Computed values

## Ag₂HgGeSe₃S (Cm, #8)
r²SCAN+rVV10 results
mean atoms-in-molecules (AIM) charge on Ag: 0.36 e
mean atoms-in-molecules (AIM) charge on Hg: 0.47 e
mean atoms-in-molecules (AIM) charge on Ge: 1.12 e
mean atoms-in-molecules (AIM) charge on Se: -0.52 e
mean atoms-in-molecules (AIM) charge on S: -0.74 e

## SbSeI (P21/m)
HSE06 results
calculated bandgap: 1.45 eV
experimental value: SbSeI (Pnma): band gap 1.7 eV (powder, diffuse reflectance)

## Au₂SnF₈ (P1̄, #2)
r²SCAN+rVV10 and r²SCAN results
frequency of the strongest IR mode: 477 1/cm
absolute infrared intensity of the most intense band: 1108 km/mol
total integrated IR intensity: 2958 km/mol
wavenumber of the highest-lying longitudinal polar phonon: 675 1/cm

## Zr₂RuCo₃ (R3̄m, #166)
HISS results
second-order elastic constant C44: 39.68 GPa
Poisson's ratio (Voigt–Reuss–Hill average): 0.385
polycrystalline longitudinal sound velocity: 5.466 km s⁻¹
transverse wave speed c_T in a polycrystalline solid: 2.363 km s⁻¹
Θ_D (elastic): 330.7 K

## Cs₂YInI₆ (Fm3̄m, #225)
r²SCAN+rVV10 results
n-type DOS effective mass: 2.2 mₑ
effective density of states in the conduction band at 300 K: 8.1e+19 cm⁻³
energy of the next conduction band above the lowest one: 0.00 eV
hole eff. mass: 0.53 mₑ
hole DOS effective mass: 1.2 mₑ
effective density of states in the valence band at 300 K: 3.5e+19 cm⁻³

## NbWSSe₃ (Pmn2₁, #31), freestanding sheet, 1 layer
rVV10 results
calculated bandgap: 0.00 eV

## VFeIrPt (Pmmm, #47)
r²SCAN results
remark: metallic, and in good metals electrons carry most of the heat
ratio of bulk to shear moduli (K/G): 1.74
compressional wave velocity: 5.31 km s⁻¹
transverse wave speed c_T: 3.03 km s⁻¹
mean sound velocity v_m: 3.37 km s⁻¹
T_D: 418 K
κ_L,min: 1.1 W m⁻¹ K⁻¹

## SrCuScSe3 (P21/m)
r²SCAN results
high-frequency relative permittivity: 7.28
ε_0 − ε_∞: 8.58
refractive index n: 2.70
linear birefringence: 0.369
below-gap reflectance: 0.211
electronic contribution to the polarizability: 22.8 Å³ per formula unit

## iron platinum (FePt) (Amm2, #38)
AM05 results
magnetization M: 1.64 μ_B/atom
experimental value: FePt (P4/mmm): saturation moment per atom 1.7 μB (magnetization)

## Hf2Zr3N4 (P-3m1)
SevenNet-l3i5 (machine-learned potential) results
remark: without LO-TO splitting
highest optical phonon frequency at Γ: 528 1/cm

## Y₃Mg₃Ag₂Ga (P6̄2m, #189)
r²SCAN results
bare Drude plasma energy: 3.62 eV
lowest unscreened intraband plasma energy over electric-field directions: 2.88 eV
energy of the lowest plasmon mode: 12.08 eV
localised surface plasmon Q factor (−ε_1/ε_2) for 633 nm light: 0.37
solar absorptance of an opaque sample: 36 %
visible light transmission (VLT) through a 10 nm film: 27 %

## C₆H₆BrClKNO₃S (P2₁/c, #14)
r²SCAN+rVV10 results
mean atomic volume: 12.6 Å^3/atom
experimental value: volume 13.23 Å³/atom (293 K, diffraction)